Simulation summary

PbHf2O6 (space group P42/mnm) was studied in DD-r²SCANH with spin-orbit coupling, where its theoretical band gap equals 3.92 eV.
Within HSE, the manganese iron tantalum oxide Mn2FeTaO6 (space group R3, #146) is found to have an optical dielectric constant of 5.03, a RI of 2.24, a n_max − n_min of 0.082, a below-gap reflectance of 0.147 and an electronic polarizability of 15.3 Å³ per formula unit.
The Mo_V defect (13-fold site) in vanadium phosphide V2P (space group Pnma, #62) (substituted fraction x = 1/16) was studied in HSE, where its substitutional energy equals 0.86 eV.
the magnesium indium sulfide MgIn2S4 (space group Imma, #74) was studied in MS2, where its volume per atom equals 22.1 Å3/atom. In the lab, MgIn2S4 (Fd-3m) shows a volume of 21.80 Å³/atom (diffraction).
Within r²SCAN with HSE06 band edges, interstitial H in AlGeP (space group P3m1) (in the growth that favours it most) is found to have a defect formation energy with E_F halfway between the VBM and CBM of 1.60 eV.
Within r²SCAN, the tantalum manganese nickel arsenide TaMn7Ni8As8 (space group R3m, #160) is found to have a formation energy of -0.39 eV atom⁻¹.
Within r²SCAN, 99Ru Mössbauer spectroscopy of intermetallic Ti3NiRu2 (space group P4/mmm, #123) is found to have a Ru isomer shift δ (vs. Ru metal) of 0.06 mm/s, a Ru quadrupole interaction eQV_zz of 0.02 mm/s, a principal component of the electric field gradient at the ruthenium site of 0.21 ×10²¹ V/m² and an EFG asymmetry (Ru) of 0.00.
Within r²SCAN, Ni6AuZnN2 (space group Fm-3m) is found to have a density of states at the Fermi level with spin-orbit coupling of 0.84 per eV per atom.